Simulation summary

crystal  space group  system  theory  result  experiment
PtSnSi  R$\bar{3}$m  -  DFT (r2SCAN)  bare plasma frequency ω$_{pl}$ 7.04 eV; root-mean-square Fermi velocity 10.3 ×10⁵ m/s; product of resistivity and mean free path 10.6 ×10⁻¹⁶ Ω m²; ħω_p,min 5.33 eV; largest principal value of ω$_p$ 7.75 eV; figure of merit ρλ along the optimal transport axis 8.80 ×10⁻¹⁶ Ω m²  -
SrY$_2$Cl$_8$  P4/mmm  -  DFT (r2SCAN)  volume 27 Å^3/atom  -
Te  Cmmm  -  r²SCAN+rVV10  volume 34 Å^3/atom  Te (P3121): volume = 33.94 Å³/atom (diffraction)
Ti$_4$CN$_3$  Pm$\bar{3}$m  at 600 K  DFT (r2SCAN)  phonon frequency below which 50% of the heat is carried 153 cm^-1; phonon frequency below which 90% of the heat is carried 240 cm^-1  -